First-principles data

Compound & Symmetry & Theory & Remark & Result & measured \\
\hline
Li$_{2}$TcCl$_{6}$ & C2/m & r2SCAN+rVV10 & the magnetic order is undecided & largest local moment 1.85 μ_B; magnetic polarization J 0.00 T; abs(P(E$_{F}$)) 0.0 %; energy gain of the FM state over the most stable alternative spin configuration -3 meV per magnetic atom & - \\
Ho$_{5}$Tl$_{3}$ & Pnma & r²SCAN & 4f moments left out & largest local moment 0.04 μ_B; magnetic polarization J 0.03 T; abs(P(E$_{F}$)) 8 % & - \\
Rb$_{2}$KVF$_{6}$ & P2$_{1}$/c & r2SCAN+U & the magnetic order is undecided & largest local moment 1.54 μ_B; magnetic polarization J 0.13 T; energy gain of the FM state over the most stable alternative spin configuration 0.0 meV per magnetic atom & - \\
NdMnO3 & Pnma & r²SCAN & 4f moments left out & largest local moment 3.39 μ_B; magnetic polarization J 0.79 T; abs(P(E$_{F}$)) 100 %; energy gain of the FM state over the most stable alternative spin configuration 12 meV per magnetic atom & ordered moment = 3.22 μB (for Mn, 1.5 K, neutron powder diffraction) \\
Sc$_{3}$Mn$_{3}$Fe$_{10}$As$_{8}$ & P4mm & r²SCAN & - & largest local moment 3.92 μ_B; magnetic polarization J 0.00 T; abs(P(E$_{F}$)) 0.0 %; energy gain of the FM state over the most stable alternative spin configuration -28 meV per magnetic atom & - \\
Ag$_{5}$Zn$_{2}$Fe$_{3}$O$_{10}$ & C2/m & r²SCAN & the magnetic order is undecided & largest local moment 3.83 μ_B; magnetic polarization J 0.13 T; abs(P(E$_{F}$)) 6 %; energy gain of the FM state over the most stable alternative spin configuration -40 meV per magnetic atom & - \\
Ba$_{2}$SnNbO$_{6}$ & Fm-3m & r²SCAN & - & largest local moment 0.44 μ_B; magnetic polarization J 0.00 T; energy gain of the FM state over the most stable alternative spin configuration -16 meV per magnetic atom & - \\
NiMn$_{12}$Cl$_{21}$F$_{5}$ & P1 & r2SCAN+U+rVV10 & - & largest local moment 4.48 μ_B; magnetic polarization J 0.81 T; energy gain of the FM state over the most stable alternative spin configuration -10 meV per magnetic atom & - \\
ordered MnGa$_{0.5}$Al$_{0.5}$ & I4/mmm & r²SCAN & - & largest local moment 3.31 μ_B; magnetic polarization J 0.00 T; abs(P(E$_{F}$)) 0.0 %; energy gain of the FM state over the most stable alternative spin configuration -47 meV per magnetic atom & - \\
Cs$_{2}$AgF$_{6}$ & Cmcm & r²SCAN & the magnetic order is undecided & largest local moment 0.37 μ_B; magnetic polarization J 0.07 T; energy gain of the FM state over the most stable alternative spin configuration 0.0 meV per magnetic atom & - \\
FeOCl & Pmn2$_{1}$ & r2SCAN+rVV10 & - & largest local moment 3.56 μ_B; magnetic polarization J 0.00 T; energy gain of the FM state over the most stable alternative spin configuration -321.5 meV per magnetic atom & - \\
Ti2O3F & Amm2 & r2SCAN+rVV10 & - & largest local moment 0.49 μ_B; magnetic polarization J 0.18 T; abs(P(E$_{F}$)) 100 %; energy gain of the FM state over the most stable alternative spin configuration 17 meV per magnetic atom & - \\
KMnO2 & Pmn21 & PBEsol & - & largest local moment 2.94 μ_B; magnetic polarization J 0.00 T; energy gain of the FM state over the most stable alternative spin configuration -142 meV per magnetic atom & - \\
U$_{4}$Re$_{7}$Si$_{6}$ & Im-3m & r²SCAN & - & largest local moment 0.75 μ_B; magnetic polarization J 0.10 T; abs(P(E$_{F}$)) 40 %; energy gain of the FM state over the most stable alternative spin configuration 30 meV per magnetic atom & - \\
Fe$_2$CuTlO$_4$ & Fmm2, No. 42 & r2SCAN+rVV10 & - & largest local moment 3.47 μ_B; magnetic polarization J 0.00 T; energy gain of the FM state over the most stable alternative spin configuration -352 meV per magnetic atom & - \\
Sr$_{2}$OsO$_{5}$ & C2/m & r²SCAN & - & largest local moment 0.76 μ_B; magnetic polarization J 0.00 T; energy gain of the FM state over the most stable alternative spin configuration -98 meV per magnetic atom & - \\